Calculated properties

| Formula | Space group | Functional | Result | measured |
|---|---|---|---|---|
| FeCo₈ | No. 139 | r2SCAN | shear modulus 81 GPa; Young's modulus 215 GPa | - |
| NaInSi₂O₆ clinopyroxene | - | r2SCAN | shear modulus 56.8 GPa; Young's modulus 145 GPa; Poisson ratio 0.28; density 4.13 g/cm³; hydrostatic bulk modulus 107 GPa; universal anisotropy index 0.55 | density = 4.13 g/cm³ (pyroxene, calculated from X-ray cell), bulk modulus = 109 GPa (single crystal, single-crystal X-ray diffraction in a diamond anvil cell to 7.83 GPa) |
| C₁₀H₁₅Cl | No. 2 | r2SCAN+rVV10 | shear modulus 4.9 GPa; Young's modulus 12.7 GPa; Poisson ratio 0.31; density 1.38 g/cm³; hydrostatic bulk modulus 10.9 GPa; universal anisotropy index 2.1 | - |
| LiRuO₂ | No. 58 | r2SCAN | shear modulus 117 GPa; Young's modulus 296 GPa; Poisson ratio 0.27; density 6.70 g/cm³; hydrostatic bulk modulus 211 GPa; universal anisotropy index 0.28 | - |